Simulation summary

Calculations on C15H10N2O [P-1] with r2SCAN+rVV10 yield a cell volume per atom of 10 Å^3/atom. With r2SCAN+U, we obtain for Ag2MnF6 [P-3, no. 147] a cell volume per atom of 13 Å^3/atom. With rVV10, we obtain for C7H5As [Pc] a cell volume per atom of 12 Å^3/atom. With DFT-PBEsol, we obtain for PtNi7 [P-6m2] (+1.5% uniaxial strain along [11-20]) a cell volume per atom of 11 Å^3/atom. With r2SCAN+rVV10, we obtain for NaCuPuTeSe2 [P21/m] a cell volume per atom of 26 Å^3/atom. With DFT-r2SCAN, we obtain for NdPt2SiGe [I4mm, no. 107] (superlattice with 1/1 periodicity) a cell volume per atom of 19 Å^3/atom. With DFT-r2SCAN, we obtain for ZnPbSn2P3Sb [P1, no. 1] ((100) biaxial strain, ε = +0.5%) a cell volume per atom of 28 Å^3/atom. With r2SCAN+rVV10, we obtain for C6H8KNO4 [C2/c, no. 15] a cell volume per atom of 10 Å^3/atom. In experiments on it, the volume is 10.35 Å³/atom (100 K, diffraction). Calculations on Mg2ZnC3N6 [C2/m] with BEEF-vdW yield a cell volume per atom of 11 Å^3/atom. Calculations on RuAgZn2 [P4/mmm] with DFT-r2SCAN yield a cell volume per atom of 14 Å^3/atom. With DFT-r2SCAN, we obtain for ScGa2Al6 [C2/m, no. 12] a cell volume per atom of 17 Å^3/atom. Calculations on AlVO4 [Cmcm, no. 63] with DFT-r2SCAN yield a cell volume per atom of 11 Å^3/atom. With TM, we obtain for Rb2TlInO4 [P2/m, no. 10] ((010) biaxial strain, ε = +2%) a cell volume per atom of 17 Å^3/atom. With DFT-r2SCAN, we obtain for RuAgCu2 [P2/m, no. 10] ((001) biaxial strain, ε = +3.6%) a cell volume per atom of 14 Å^3/atom. Calculations on Zr2Ti2Se3S5 [Cm, no. 8] with r2SCAN+D3(BJ) yield a cell volume per atom of 22 Å^3/atom. Calculations on Hf12Ta2CdGa4C8Bi4 [P2/m, no. 10] with r2SCAN+rVV10 yield a cell volume per atom of 18 Å^3/atom. Calculations on Al4SnSb [P4/mmm, no. 123] with DFT-HSE06 yield a cell volume per atom of 23 Å^3/atom. Calculations on KHS [I4/m, no. 87] with DFT-PBEsol yield a cell volume per atom of 20 Å^3/atom. Calculations on MoAl [Pmma, no. 51] with MACE-MPA-0 (machine-learned potential) yield a cell volume per atom of 15 Å^3/atom. Calculations on Zn2InAs2 [I4/mmm, no. 139] with DFT-r2SCAN yield a cell volume per atom of 21 Å^3/atom. Calculations on Ti2Mn2Ir2ZnAl [P-4m2] with DFT-r2SCAN yield a cell volume per atom of 14 Å^3/atom. Calculations on NbMnRuGa [F-43m, no. 216] with DFT-r2SCAN yield a cell volume per atom of 15 Å^3/atom. Calculations on MgCdSb2 [P212121] with DFT-r2SCAN yield a cell volume per atom of 29 Å^3/atom. With DFT-r2SCAN, we obtain for LiCaYF6 [P3, no. 143] a cell volume per atom of 11 Å^3/atom.